Computed values

Q: What does r²SCAN+rVV10 give for Ag2 Rb2 Se4 Ti1 in C222, orthorhombic?
A: The formation energy from the elements is -1.07 eV per atom.

Q: What does r²SCAN+rVV10 give for a film of tetragonal Pt$_{3}$Ge(112) on cubic ScAs(100)?
A: The work of separation is 2.00 J m-2, the shortest interatomic distance across the interface is 2.35 Å and the contact potential difference is 0.64 eV.

Task: estimate the r²SCAN+rVV10 with HSE06 band edges result for the cubic LiAlGe(110)/hexagonal Ba$_{4}$Ta$_{2}$O$_{9}$(10$\bar{1}$0) heterojunction.
Answer: valence band discontinuity ΔE$_{v}$ (positive if higher in LiAlGe) 3.38 eV and conduction band discontinuity ΔE$_{c}$ (positive if higher in LiAlGe) -1.89 eV

Q: What does r2SCAN meta-GGA give for TiRu3Al2 in P4/mmm?
A: The computed energy gap is 0.00 eV.

Task: estimate the r2SCAN meta-GGA result for orthorhombic Bi$_{4}$Ti$_{3}$O$_{12}$ in Aea2, orthorhombic.
Answer: computed E$_{g}$ (direct) 2.99 eV

Q: What does r²SCAN+rVV10 give for C10H2F4 in P21/c?
A: The principal component of the electric field gradient at the hydrogen site is 3.16 ×10²¹ V/m², the asymmetry parameter η of the H EFG tensor is 0.00, the magnitude of the H quadrupole coupling constant is 0.218 MHz and the highest-frequency H NQR line is 0.164 MHz.

Q: What does r²SCAN+rVV10 give for C$_{24}$H$_{24}$O$_{18}$Yb$_{2}$ in P$\bar{1}$, triclinic?
A: The net magnetic moment μ is 0.01 μ_B/atom.

Q: What does DFT (PBEsol) give for neutral Va$_{\mathrm{Ru}}$ in Ru2 V1 Zn1 in Fm$\bar{3}$m, cubic (relative to the pure elements, supercell of 32 atoms)?
A: The defect formation enthalpy ΔH$_{f}$ is 1.78 eV.

In experiments on Al1 O3 Y1 (Pnma), the refractive index is 1.97 (mean index). In experiments on Al1 O3 Y1 (orthorhombic distorted perovskite (Pbnm), Pnma), the electronic permittivity is 3.677 (single crystal, along a, 300 K, spectroscopic ellipsometry).
Task: estimate the r²SCAN+D3(BJ) result for Al1 O3 Y1 in P2$_{1}$/m, monoclinic.
Answer: lowest zone-centre optic mode frequency (negative when imaginary) -304.1 cm^-1, mean clamped-ion dielectric constant 3.412 and n$_{avg}$ (long-wavelength limit, mean over directions) 1.847

Q: What does r2SCAN meta-GGA give for La1 Pd9 Zr2 in P4/mmm, tetragonal?
A: The plasma energy ħω_p along a is 3.4 eV and the plasma energy along the c axis is 3.1 eV.

Task: estimate the r²SCAN+rVV10 result for Cu1 F6 Ga1 in C2/m, monoclinic.
Answer: effective mass of electrons along the crystallographic a axis 6.0 m_0

Task: estimate the r²SCAN+rVV10 result for a film of hexagonal Ti(10$\bar{1}$1) on hexagonal Os(10$\bar{1}$0).
Answer: work of separation 6.39 J m-2, shortest interatomic distance across the interface 2.50 Å and contact potential difference -1.11 eV

Task: estimate the r2SCAN meta-GGA result for Yb5(PO4)3(OH) in P63.
Answer: formation energy from the elements -2.94 eV per atom

Q: What does r²SCAN+U give for Co1 O6 Sb1 Sr2 in C2/m, monoclinic?
A: The magnitude of the Co spin magnetic moment with spin-orbit coupling is 2.98 Bohr magnetons.

Q: What does r²SCAN with HSE06 band edges give for interstitial O in ZnV2O6 in Pbcn (remark: further charges may be stable)?
A: The unpaired electron count at charge +4 is 0.00, the unpaired electron count at charge +2 is 0.00, the unpaired electron count at charge +1 is 1 and the unpaired electron count at charge 0 is 0.00.

Q: What does r²SCAN+rVV10 give for a film of tetragonal ZnSnSb$_{2}$(100) on cubic InAs(100), lattice match 3?
A: The shortest interatomic distance across the interface is 2.47 Å.